Computed values

Compound & Symmetry & System & Theory & Remark & Result & expt. \\
\hline
V4MgO10 & P-1 & evaluated at temperature T = 600 K & r2SCAN+U & - & frequency at 50% cumulative lattice thermal conductivity 72 cm^-1; frequency at 90% cumulative lattice thermal conductivity 203 cm^-1 & - \\
Sc4PdTe & Pnma & - & r2SCAN meta-GGA & the magnetic order is undecided & magnetization M 0.0 Bohr magnetons per atom & - \\
CrTiSi2 & Pbam & - & r2SCAN meta-GGA & - & Bader partial charge averaged over Ti sites 1.37 e; Bader partial charge averaged over Cr sites 0.17 e; Bader partial charge averaged over Si sites -0.77 e & - \\
Sr3GeSe4 & Pmn21 & - & r2SCAN+rVV10 & - & CBM effective mass 0.37 m_0 & - \\
HfZrO4 & Pc & Ga on Hf's site next to La on Hf's site, an ordered alloy & HSE06 hybrid DFT & the host may rearrange around Ga_Hf–La_Hf(+1); a lower state of Ga_Hf–La_Hf(+1) may be missing; shallow levels aren't counted & max. stable charge state 1 e & - \\
Bi2SrO4 & R-3m & uniaxially strained by +4.5% along [11-20], zero transverse strain & rVV10 & - & wavenumber of the lowest-lying optical phonon at the Brillouin zone centre (negative if imaginary) 41.69 cm^-1 & - \\
Tc2MnHgO8 & P-3m1 & - & HSE06 hybrid DFT & - & theoretical energy band gap 1.9 eV & - \\
Pd7Ca3P4 & C2/m & - & r2SCAN meta-GGA & - & Fermi-level density of states 0.45 per eV per atom & - \\
zincite (zinc oxide) & - & pair made of a S-on-O substitution and a S-on-O substitution & HSE06 hybrid DFT & - & total magnetization for charge state q = +2 0 μB; total magnetization for charge state q = 0 0 μB & - \\
SrBa8Sb6 & R-3 & - & HSE06 hybrid DFT & - & theoretical minimum direct band gap 1.11 eV; theoretical band gap in the presence of spin-orbit coupling 0.62 eV; theoretical minimum direct band gap with spin-orbit coupling 1.05 eV & - \\
maricite-type VMgAgO4 & - & - & r2SCAN with HSE06 band edges & - & E_C − E_F at the n-type dopability limit 2.00 eV & - \\
Ag4MgSb & C2/m & - & r2SCAN meta-GGA & - & E_f 0.0 eV atom⁻¹ & - \\
C20H13Br2P & P-1 & - & r2SCAN+D3(BJ) & doubtful: the cell isn't fully relaxed & volume 11 Å³/atom & volume = 11.92 Å³/atom (170 K, diffraction) \\
PtNiTi2 & P4mm & - & HSE06 hybrid DFT & - & theoretical energy band gap 0.0 eV & - \\
NaPHSe3 & C2/m & - & HSE06 hybrid DFT & - & theoretical minimum direct band gap 2.20 eV; theoretical band gap in the presence of spin-orbit coupling 2.14 eV & - \\
(0 1 1) AlBeZnLiS4 surface & Pc & - & r2SCAN meta-GGA & - & surface energy σ 0.5 J m-2 & - \\
Cd2HgS3 & Cmc21 & Nd-on-Hg substitution, defect formation energy minimized over growth conditions & r2SCAN+rVV10 with HSE06 band edges & - & ΔH_f (E_F = E_VBM + E_g/2) 0.74 eV & - \\
AlZnV2 & P4/mmm & - & r2SCAN meta-GGA & - & colour parameter L* 78; a* 2; b* coordinate in CIELAB colour space -3; chroma C* 3 & - \\
Mo3W2S9Se & - & neutral missing S atom (site 6 of 9) in a sheet, 30-atom supercell, referenced to the pure elements & HSE06 hybrid DFT & - & formation enthalpy 3.1 eV & - \\
PS & C2/c & at 3 GPa & DFT-LDA & - & volume 18 Å³/atom & PS (C2/c) at ambient pressure: volume = 23.57 Å³/atom (diffraction) \\
Co2Ca3O7 & Cc & - & r2SCAN+U & - & m_e* (DOS) 5.5 m_0; effective density of states at the conduction band edge at 300 K 3.3e+20 cm⁻³; splitting between the lowest CB and the next like-spin CB 0.02 eV; hole effective mass m_p* 5.0 m_0; density-of-states mass m_d* for holes 7.0 m_0; N_V (300 K) 4.6e+20 cm⁻³ & - \\
C13H19NO4 & P21 & - & r2SCAN+rVV10 & - & theoretical energy band gap 3.8 eV & - \\
Zn4TeSe3 & R3m & Se-on-Zn antisite defect, at (0, 0, 0.49), Wyckoff 3a & r2SCAN+rVV10 with HSE06 band edges & further charges may be stable & number of unpaired electrons (q = 0) 0.00; number of unpaired electrons (q = -1) 1; number of unpaired electrons (q = -2) 0.00 & - \\
SnGeO4 & Cmmm & H interstitial defect & HSE06 hybrid DFT & - & (+1/0) donor level above the valence band 2.95 eV; (+1/0) donor level below the conduction band 0.02 eV & - \\